According to r2SCAN+rVV10, C8H2Ni2O6 (R3m) has a computed smallest valence-to-conduction band separation at the same k-point of 2.03 eV.

According to HSE06, Ba2PbTiO6 (Fm-3m) has a computed smallest valence-to-conduction band separation at the same k-point of 3.00 eV.

According to HSEsol, the strontium gold sulfide SrAu₂S₂ (I4₁/amd, #141) has a computed smallest valence-to-conduction band separation at the same k-point of 2.32 eV, a ρ_calc of 7.67 g/cm3 and an energy relative to competing phases of -3 meV/atom.

According to HSE06, the sodium lanthanum erbium sulfide Na₃LaEr₂S₆ (C2/m, #12) (remark: 4f levels left out) has a computed smallest valence-to-conduction band separation at the same k-point of 3.63 eV.

At the HSE06 level, the gallium aluminum antimonide Ga₃Al₅Sb₈ (P4̄, #81) shows a computed smallest valence-to-conduction band separation at the same k-point of 1.56 eV.

At the HSE06 level, the strontium gallium oxide Sr₁₂Ga₁₄O₃₃ (I4̄, #82) shows a computed smallest valence-to-conduction band separation at the same k-point of 2.47 eV, a ρ_calc of 4.22 g/cm3 and an energy relative to competing phases of 24 meV/atom.

At the HSE06 level, the barium manganese selenide Ba₂MnSe₃ (Pnma, #62) shows a computed smallest valence-to-conduction band separation at the same k-point of 2.53 eV.

At the r2SCAN level, CaZr(PO₄)₂ (Pnma, #62) shows a computed smallest valence-to-conduction band separation at the same k-point of 5.13 eV.

According to HSE06, the rubidium palladium selenide Rb₂Pd₃Se₄ (Fddd, #70) has a computed smallest valence-to-conduction band separation at the same k-point of 1.84 eV and a computed E_g^SOC of 1.66 eV.

According to HSE06, C7H6O4S (P21/c) has a computed smallest valence-to-conduction band separation at the same k-point of 3.84 eV and a computed E_g^SOC of 3.82 eV.

According to HSE06, KI3 (Pnma) has a computed smallest valence-to-conduction band separation at the same k-point of 2.71 eV.

According to HSE06, orthorhombic AgAlO₂ has a computed smallest valence-to-conduction band separation at the same k-point of 2.64 eV and a computed E_g^SOC of 2.35 eV. As measured, it has a band gap of 2.95 eV (powder).

At the r2SCAN+rVV10 level, C12H4F4I2N2 (P-1) shows a computed smallest valence-to-conduction band separation at the same k-point of 2.45 eV and a computed E_g^SOC of 2.31 eV.

According to HSE06, Be₂InAsTe₂ (Cc, #9) has a computed smallest valence-to-conduction band separation at the same k-point of 2.53 eV and a computed E_g^SOC of 2.00 eV.

According to r2SCAN+rVV10, the potassium mercury gold chloride KHg₂AuCl₈ (P1̄, #2) has a computed smallest valence-to-conduction band separation at the same k-point of 1.88 eV and a computed E_g^SOC of 1.83 eV.

At the GW (G0W0 from r2SCAN) level, the barium sulfide BaS₃ (P2₁2₁2, #18) shows a computed smallest valence-to-conduction band separation at the same k-point of 2.54 eV, a quasiparticle residue at the top of the valence band of 0.75, a Z factor at the conduction band edge of 0.78, a computed E_g^SOC of 2.45 eV and a computed minimum direct band gap with spin-orbit coupling of 2.54 eV. Measurements on BaS3 (P-421m) find an optical gap of 2.6 eV (give or take 0.1, at room temperature, from a Tauc plot of transmittance, on a polycrystalline film) and a band gap of 2.51 eV (nanostructure, diffuse reflectance).

At the DD-RSH-CAM with spin-orbit coupling level, Hg3AsS4Cl (P63mc) (on the r2SCAN structure) shows a computed smallest valence-to-conduction band separation at the same k-point of 3.10 eV.

According to HSE06, Ba₃B₂N₄ (P2₁2₁2₁, #19) has a computed smallest valence-to-conduction band separation at the same k-point of 3.75 eV and a computed E_g^SOC of 3.56 eV.

According to HSE06, the indium uranium iodide InUI₆ (R3̄, #148) has a computed smallest valence-to-conduction band separation at the same k-point of 1.09 eV.

At the r2SCAN+rVV10 level, the thallium mercury indium bromide TlHg₂InBr₄ (P1, #1) shows a computed smallest valence-to-conduction band separation at the same k-point of 2.11 eV and a computed E_g^SOC of 1.83 eV.

At the HSE06 level, Ag2PbO2 (C2/c) shows a computed smallest valence-to-conduction band separation at the same k-point of 2.83 eV, a computed E_g^SOC of 2.39 eV, a ρ_calc of 8.22 g/cm3 and an energy relative to competing phases of -16 meV/atom.

According to HSE06, Li4CuTeO6 (C2) has a computed smallest valence-to-conduction band separation at the same k-point of 4.02 eV and a computed E_g^SOC of 3.96 eV.

At the r2SCAN+rVV10 level, C10H12BrNO3 (P21) shows a computed smallest valence-to-conduction band separation at the same k-point of 3.45 eV.

According to HSE06, the silver rhenium bromide Ag₃ReBr₇ (Cm, #8) has a computed smallest valence-to-conduction band separation at the same k-point of 2.35 eV.

At the r2SCAN level, Ba₄B₂ON₄ (Cmce, #64) shows a computed smallest valence-to-conduction band separation at the same k-point of 3.46 eV.

According to HSE06, Ag₂(SH)Cl (P4mm, #99) has a computed smallest valence-to-conduction band separation at the same k-point of 3.88 eV and a computed E_g^SOC of 2.22 eV.

At the HSE06 level, GeS (R-3m) shows a computed smallest valence-to-conduction band separation at the same k-point of 0.82 eV. In the lab, GeS (Pnma) shows a smallest direct gap of 1.6 eV (single crystal, room-temperature absorption).

At the HSE06 level, C₆H₁₂PN₃ (R3m, #160) shows a computed smallest valence-to-conduction band separation at the same k-point of 5.23 eV and a computed E_g^SOC of 5.09 eV.

At the HSE06 level, the cobalt manganese oxide CoMnO₄ (C2/c, #15) shows a computed smallest valence-to-conduction band separation at the same k-point of 2.61 eV.

According to HSE06, CoMoTeO₆ (P2₁2₁2, #18) has a computed smallest valence-to-conduction band separation at the same k-point of 3.69 eV and a computed E_g^SOC of 3.46 eV.

According to HSE06, TlCrGeCl₆ (P312, #149) has a computed smallest valence-to-conduction band separation at the same k-point of 2.62 eV and a computed E_g^SOC of 2.53 eV.

According to r2SCAN+rVV10, InSnSiN₃ (P2₁, #4) has a computed smallest valence-to-conduction band separation at the same k-point of 1.75 eV.